First-principles data

Ni₃PdSi₄ [P2₁/m]
functional: DFT-r2SCAN
volume V at T = 300 K: 12.79 A^3/atom
crystal density (300 K): 6.41 g/cm^3
bulk modulus K_0 in the static approximation: 175 GPa
bulk modulus K at T = 0 K: 171 GPa
bulk modulus K at T = 300 K: 167 GPa
isobaric heat capacity at 300 K: 180.8 J/(mol K)

NbVMn2 [P4/mmm], (110) surface, 4.1 Å film
functional: PBEsol+DMFT
γ_el: 21.324 mJ/(mol K²)

Ca₅Ga₆O₁₄ [Cmc2₁]
functional: DFT-r2SCAN
S_vib(50 K): 32 J/(mol K)
S_vib(100 K): 127 J/(mol K)
S_vib(200 K): 332 J/(mol K)
S_vib(298 K): 505 J/(mol K)
S_vib(600 K): 882 J/(mol K)
S_vib(1000 K): 1185 J/(mol K)

K₆Na₃AlSb₄ [P6₃/mmc]
functional: r2SCAN+rVV10
S_vib(50 K): 101 J/(mol K)
S_vib(100 K): 260 J/(mol K)
S_vib(200 K): 472 J/(mol K)
S_vib(298 K): 605 J/(mol K)
S_vib(600 K): 846 J/(mol K)
S_vib(1000 K): 1022 J/(mol K)

CoPd₆Cu₅ [Immm]
functional: DFT-r2SCAN
energy above the convex hull: 0.0 meV per atom
cohesive energy E_c: 4.17 eV/atom
D(E_F): 0.52 per eV per atom
bare linear specific-heat coefficient γ_b: 14.8 mJ/(mol K²)
calculated density: 10.58 g/cm^3

ScRu₂B₃ [Cmcm]
functional: DFT-r2SCAN
energy above the convex hull: 13 meV per atom
cohesive energy E_c: 6.54 eV/atom
D(E_F): 0.25 per eV per atom
bare linear specific-heat coefficient γ_b: 3.48 mJ/(mol K²)
calculated density: 7.35 g/cm^3

Sc₂As [P-62m]
functional: DFT-r2SCAN
energy above the convex hull: 25 meV per atom
cohesive energy E_c: 4.72 eV/atom
D(E_F): 0.49 per eV per atom
bare linear specific-heat coefficient γ_b: 3.42 mJ/(mol K²)
calculated density: 4.58 g/cm^3

MoIr₅ [Cmmm], at a pressure of 4 GPa
functional: PBEsol+DMFT
γ_el: 10.794 mJ/(mol K²)

YIr₄Ga₆ [P-6m2]
functional: DFT-r2SCAN
energy above the convex hull: 43 meV per atom
cohesive energy E_c: 5.13 eV/atom
D(E_F): 0.41 per eV per atom
bare linear specific-heat coefficient γ_b: 10.6 mJ/(mol K²)
calculated density: 11.78 g/cm^3
formation energy E_f calculated with spin–orbit coupling (SOC): -0.600 eV/atom

Ba3Au2Zn4 [C2/m]
functional: DFT-r2SCAN
energy above the convex hull: 31 meV per atom
cohesive energy E_c: 2.55 eV/atom
D(E_F): 0.60 per eV per atom
bare linear specific-heat coefficient γ_b: 12.69 mJ/(mol K²)
calculated density: 7.04 g/cm^3
formation energy E_f calculated with spin–orbit coupling (SOC): -0.466 eV/atom

Al₀.₄₉Si₀.₂₈Hf₀.₂₃O₀.₈₂N₀.₆₂ glass
functional: r2SCAN+rVV10
remark: a learned potential made the glass
phonon contribution to the entropy at 300 K: 1.72 k_B per atom
vibrational zero-point energy: 91.0 meV per atom

RuIrO₄ [I4₁md]
functional: DFT-r2SCAN
energy above the convex hull: 0.0 meV per atom
cohesive energy E_c: 5.21 eV/atom
D(E_F): 0.23 per eV per atom
bare linear specific-heat coefficient γ_b: 3.18 mJ/(mol K²)
calculated density: 9.38 g/cm^3
formation energy E_f calculated with spin–orbit coupling (SOC): -1.101 eV/atom

MoFe₄Au [F-43m]
functional: PBEsol+DMFT
γ_el: 84.18 mJ/(mol K²)

YCoBC [P4/nmm]
functional: DFT-r2SCAN
energy above the convex hull: 61 meV per atom
cohesive energy E_c: 6.10 eV/atom
D(E_F): 0.52 per eV per atom
bare linear specific-heat coefficient γ_b: 4.92 mJ/(mol K²)
calculated density: 5.84 g/cm^3

Y2Rh5Sb2 [P4/mmm]
functional: DFT-r2SCAN
energy above the convex hull: 173 meV per atom
cohesive energy E_c: 5.11 eV/atom
D(E_F): 0.70 per eV per atom
bare linear specific-heat coefficient γ_b: 14.76 mJ/(mol K²)
calculated density: 9.07 g/cm^3
formation energy E_f calculated with spin–orbit coupling (SOC): -0.606 eV/atom

Nb₄O₅ [I4/m]
functional: PBEsol+DMFT
γ_el: 8.370 mJ/(mol K²)

Mg₂WIr₅B₂ [P4/mbm]
functional: DFT-r2SCAN
energy above the convex hull: 26 meV per atom
cohesive energy E_c: 6.40 eV/atom
D(E_F): 0.18 per eV per atom
bare linear specific-heat coefficient γ_b: 4.1 mJ/(mol K²)
calculated density: 15.06 g/cm^3
formation energy E_f calculated with spin–orbit coupling (SOC): -0.442 eV/atom

Ni₂ZnIn [Fm-3m]
functional: DFT-r2SCAN
energy above the convex hull: 82 meV per atom
cohesive energy E_c: 3.45 eV/atom
D(E_F): 0.51 per eV per atom
bare linear specific-heat coefficient γ_b: 4.80 mJ/(mol K²)
calculated density: 9.24 g/cm^3

LaNiO₃ [Imma]
functional: PBEsol+DMFT
γ_el: 9.515 mJ/(mol K²)
observed: LaNiO3 (R-3c): Sommerfeld coefficient 11.7 mJ/(mol K²) (on a single crystal)

Ba₆SeS₃Br₂ [C2/m]
functional: r2SCAN+rVV10
energy above the convex hull: 0.0 meV per atom
cohesive energy E_c: 4.64 eV/atom
D(E_F): 0.34 per eV per atom
bare linear specific-heat coefficient γ_b: 9.6 mJ/(mol K²)
calculated density: 4.75 g/cm^3

TiPdPt₆ [P4/mmm]
functional: DFT-r2SCAN
energy above the convex hull: 1 meV per atom
cohesive energy E_c: 5.88 eV/atom
D(E_F): 0.90 per eV per atom
bare linear specific-heat coefficient γ_b: 16.96 mJ/(mol K²)
calculated density: 18.23 g/cm^3
formation energy E_f calculated with spin–orbit coupling (SOC): -0.502 eV/atom

SrLaAgSe₃ [Pnma]
functional: r2SCAN+rVV10
S_vib(50 K): 39.0 J/(mol K)
S_vib(100 K): 105.6 J/(mol K)
S_vib(200 K): 196.2 J/(mol K)
S_vib(298 K): 253.8 J/(mol K)
S_vib(600 K): 356.4 J/(mol K)
S_vib(1000 K): 432.6 J/(mol K)

BaHgSn [P6₃/mmc]
functional: DFT-r2SCAN
energy above the convex hull: 0.0 meV per atom
cohesive energy E_c: 2.62 eV/atom
D(E_F): 0.09 per eV per atom
bare linear specific-heat coefficient γ_b: 0.60 mJ/(mol K²)
calculated density: 7.39 g/cm^3
formation energy E_f calculated with spin–orbit coupling (SOC): -0.734 eV/atom

YAgPd₆O₈ [Pm-3]
functional: DFT-r2SCAN
energy above the convex hull: 18 meV per atom
cohesive energy E_c: 4.46 eV/atom
D(E_F): 0.16 per eV per atom
bare linear specific-heat coefficient γ_b: 5.9 mJ/(mol K²)
calculated density: 8.30 g/cm^3

FeIr3 [Pmmm]
functional: DFT-r2SCAN
energy above the convex hull: 51 meV per atom
cohesive energy E_c: 6.57 eV/atom
D(E_F): 0.87 per eV per atom
bare linear specific-heat coefficient γ_b: 8.24 mJ/(mol K²)
calculated density: 19.08 g/cm^3
formation energy E_f calculated with spin–orbit coupling (SOC): -0.069 eV/atom
observed: FeIr3 (chengdeite, Pm-3m): density 19.3 g/cm³ (X-ray density)

Mn₃Co₂RhAs₃ [Amm2]
functional: DFT-r2SCAN
energy above the convex hull: 32 meV per atom
cohesive energy E_c: 4.05 eV/atom
D(E_F): 0.36 per eV per atom
bare linear specific-heat coefficient γ_b: 7.74 mJ/(mol K²)
calculated density: 8.14 g/cm^3

La₂Ni₄In₅ [Fmmm]
functional: DFT-r2SCAN
energy above the convex hull: 131 meV per atom
cohesive energy E_c: 3.81 eV/atom
D(E_F): 0.66 per eV per atom
bare linear specific-heat coefficient γ_b: 17.1 mJ/(mol K²)
calculated density: 7.74 g/cm^3

amorphous Nb58Ti27Ga15 oxide
functional: r2SCAN+rVV10
remark: a learned potential made the glass
phonon contribution to the entropy at 300 K: 2.26 k_B per atom
vibrational zero-point energy: 72.7 meV per atom

NaSrP [P-62m]
functional: PET-OMAD-S (machine-learned potential)
S(298.15 K): 103.74 J/(mol K)

Sc₄Co [I4/m]
functional: PBEsol+DMFT
γ_el: 16.615 mJ/(mol K²)

ordered HfGa₁.₅Al₀.₅ [Cmmm]
functional: DFT-r2SCAN
energy above the convex hull: 26 meV per atom
cohesive energy E_c: 4.62 eV/atom
D(E_F): 0.29 per eV per atom
bare linear specific-heat coefficient γ_b: 2.04 mJ/(mol K²)
calculated density: 9.54 g/cm^3
formation energy E_f calculated with spin–orbit coupling (SOC): -0.485 eV/atom

Dy2CuO4 [I4/mmm]
functional: PBEsol+DMFT
γ_el: 3.738 mJ/(mol K²)